{"compound": "Rb4AuICl2", "space_group": "P2/m, no. 10", "method": "DFT-r2SCAN", "theoretical VBM–CBM gap [eV]": 3.58}
{"compound": "AgCuCdSnSeS3", "space_group": "P1", "method": "HISS", "theoretical VBM–CBM gap [eV]": 1.69}
{"compound": "LuInSe2", "space_group": "R3m", "system": "+1% biaxial strain in the (0001) plane", "method": "HISS", "theoretical VBM–CBM gap [eV]": 1.27}
{"compound": "C13H24ClNO", "space_group": "P-1", "method": "r²SCAN+rVV10", "theoretical VBM–CBM gap [eV]": 4.21}
{"compound": "Gd6OsO12", "space_group": "R-3, no. 148", "method": "DFT-HSE06", "theoretical VBM–CBM gap [eV]": 1.39}
{"compound": "V5Pd", "space_group": "C2/m", "system": "-1.5% biaxial strain in the (001) plane", "method": "DFT-HSE06", "theoretical VBM–CBM gap [eV]": 0.00}
{"compound": "RuNiCuAl2", "space_group": "I4mm, no. 107", "system": "uniaxial ε_[110] = +2.4%, ε⊥ = 0", "method": "DFT-HSE06", "theoretical VBM–CBM gap [eV]": 0.00}
{"compound": "Hf2Au4Cd3", "space_group": "P-3m1, no. 164", "method": "HSEsol", "theoretical VBM–CBM gap [eV]": 0.00}
{"compound": "PbGeTeSe", "space_group": "Cm, no. 8", "method": "DFT-HSE06", "theoretical VBM–CBM gap [eV]": 0.76}
{"compound": "MgHgS2", "space_group": "Pmc21, no. 26", "method": "DFT-HSE06", "theoretical VBM–CBM gap [eV]": 2.20}
{"compound": "InVF4", "space_group": "C2/c", "method": "r²SCAN+U", "theoretical VBM–CBM gap [eV]": 1.06}
{"compound": "PbTe (lead telluride)", "space_group": "P63/mmc, no. 194", "system": "[11-20] axis strained uniaxially by -1.6%", "method": "DFT-HSE06", "theoretical VBM–CBM gap [eV]": 0.44, "experimental value": "unstrained PbTe (rock salt, Fm-3m): band gap = 0.19 eV (4 K, earlier experiment)"}
{"compound": "CdBeSi2N4", "space_group": "Pmn21", "method": "DFT-HSE06", "theoretical VBM–CBM gap [eV]": 4.16}
{"compound": "NbCu3", "space_group": "I4/mmm, no. 139", "system": "lattice parameters set to NbPd3 values", "method": "DFT-PBEsol", "theoretical VBM–CBM gap [eV]": 0.00}
{"compound": "LaCdIn2Al4", "space_group": "P4/mmm, no. 123", "method": "WC", "theoretical VBM–CBM gap [eV]": 0.00}
{"compound": "Ca3Fe2Zr2SiO12", "space_group": "I41/acd", "method": "DFT-r2SCAN", "theoretical VBM–CBM gap [eV]": 2.45}
{"compound": "Ca3MgO4", "space_group": "P4/mmm, no. 123", "method": "DFT-HSE06", "theoretical VBM–CBM gap [eV]": 5.51}
{"compound": "Rb2TlCeCl6", "space_group": "P21/c, no. 14", "method": "r²SCAN+U", "theoretical VBM–CBM gap [eV]": 2.14}
{"compound": "Be2Ge2P3As", "space_group": "C2, no. 5", "method": "optB86b-vdW", "theoretical VBM–CBM gap [eV]": 0.74}
{"compound": "Y2Ti3O9", "space_group": "Pnma, no. 62", "method": "HSEsol", "theoretical VBM–CBM gap [eV]": 4.27}
{"compound": "CaSc2Mg", "space_group": "P4mm, no. 99", "method": "DFT-r2SCAN", "theoretical VBM–CBM gap [eV]": 0.00}
{"compound": "CdI2-type hafnium diselenide", "method": "DFT-PBEsol", "theoretical VBM–CBM gap [eV]": 0.41, "experimental value": "band gap = 1.1 eV"}
{"compound": "Ta3ZrN4", "space_group": "P-6m2, no. 187", "method": "DFT-HSE06", "theoretical VBM–CBM gap [eV]": 0.00}
{"compound": "EuAsO2Br", "space_group": "P21/m, no. 11", "method": "DFT-HSE06", "theoretical VBM–CBM gap [eV]": 2.42}
{"compound": "BaAlCr2O8", "space_group": "P1", "method": "DFT-HSE06", "theoretical VBM–CBM gap [eV]": 1.56}
{"compound": "V3GeC", "space_group": "Cmcm, no. 63", "method": "r²SCAN+rVV10", "theoretical VBM–CBM gap [eV]": 0.00}
{"compound": "InSb (indium antimonide)", "system": "(110) plane strained biaxially by -0.8%", "method": "DFT (LDA)", "theoretical VBM–CBM gap [eV]": 0.00, "experimental value": "unstrained InSb (cubic, F-43m): band gap = 0.18 eV (300 K)"}
{"compound": "CaAgO2", "space_group": "P4/mmm, no. 123", "system": "lattice parameters set to SrAgO2 values", "method": "DFT (LDA)", "theoretical VBM–CBM gap [eV]": 0.00}
{"compound": "SrV2O6", "space_group": "C2/m", "method": "DFT-HSE06", "theoretical VBM–CBM gap [eV]": 3.99}
{"compound": "MoNiGa", "space_group": "P-62m, no. 189", "system": "lattice parameters set to TaNiGa values", "method": "MS-B86bl", "theoretical VBM–CBM gap [eV]": 0.00}
{"compound": "LiCaYS3", "space_group": "C2/m", "method": "DFT-HSE06", "theoretical VBM–CBM gap [eV]": 2.45}